Sn₂Ta₂O₉ [P2/m] by DFT-r2SCAN -> formation energy -2.46 eV/atom
EuPb₂P₂ [R-3m] by r2SCAN+rVV10 -> magnetisation 0.59 T, spin polarisation at Fermi level 70 %
Fe3Pt2Ni3 [P-4m2] by SevenNet-l3i5 (machine-learned potential) -> volume 12.3 Å³/atom
AgCoTeO₆ [Cc] by r2SCAN+U shifted to the HSE06 gap -> refractive index at long wavelengths 2.83, electronic permittivity 8.00, refractive index at 589 nm 3.43, birefringence at long wavelengths 0.431, birefringence at 589 nm 0.972, onset of direct absorption at 1 per μm 1.74 eV
Rb3Mg2Br7 [Cmmm] by r2SCAN+rVV10 shifted to the HSE06 gap -> refractive index at long wavelengths 1.76, electronic permittivity 3.11, refractive index at 589 nm 1.79, birefringence at long wavelengths 0.007, birefringence at 589 nm 0.007, Abbe number 35
TiVW [P-1] by DFT-r2SCAN -> electrons per atom (filled shells, Ti 3d) 2.9, band centre from the Fermi level (filled shells, Ti 3d) -1.24 eV, electrons per atom (filled shells, V 3d) 3.9, band centre from the Fermi level (filled shells, V 3d) -1.37 eV, electrons per atom (filled shells, W 5d) 5.1, band centre from the Fermi level (filled shells, W 5d) -2.34 eV
Rb₈I₄Br₃Cl [R-3m] by r2SCAN+rVV10 -> quadrupole coupling size (Cl) 1.13 MHz, highest NQR line (Cl) 0.563 MHz
cadmium monosulfide [R3m] by r2SCAN+rVV10 -> shear modulus 16.0 GPa, Young's modulus 44.3 GPa, Poisson ratio 0.38, density 4.79 g/cm³, hydrostatic bulk modulus 63.0 GPa, universal anisotropy index 0.33 [lab value: CdS (P63mc): Young's modulus = 41 GPa (polycrystal, 298 K), Poisson's ratio = 0.38, bulk modulus = 60.7 GPa; CdS (hexagonal, P63mc): shear modulus = 15 GPa (293 K, polycrystal average from single-crystal data); CdS (phase not stated): density = 4.82 g/cm³ (single crystal, hexagonal, class 6mm)]